At the HSE06 hybrid DFT level, TiW2CrN4 [P3m1] (P3m1 order with 4% unlike pairs) shows a net magnetization of 0.42 Bohr magnetons per atom.
According to r2SCAN+rVV10, monoclinic Si3O4N2H2 [C2/c, #15] has a net magnetization of 0.00 Bohr magnetons per atom.
At the r2SCAN+rVV10 level, PbYBiZrO6 [P1] shows a net magnetization of 0.00 Bohr magnetons per atom.
At the DFT-LDA level, trigonal VSnS3Se [P3m1, #156] shows a net magnetization of 0.16 Bohr magnetons per atom.
Experiment gives MnCo2Si (Fm-3m) a saturation moment per atom of 1.268 μB (L2_1 full Heusler, 4 K, neutron diffraction). According to v2-sregTM, Heusler MnCo2Si [Fm-3m, #225] has a net magnetization of 1.25 Bohr magnetons per atom.
At the r2SCAN meta-GGA level, tetragonal Ti4TaZn5 [P4/mmm, #123] shows a net magnetization of 0.00 Bohr magnetons per atom.
According to r2SCAN meta-GGA, rhombohedral Nd2CoOs3 [R-3m, #166] (remark: 4f moments left out) has a net magnetization of 0.20 Bohr magnetons per atom.
According to r2SCAN+U+rVV10, monoclinic BiTiO3 [Cc, #9] has a net magnetization of 0.00 Bohr magnetons per atom.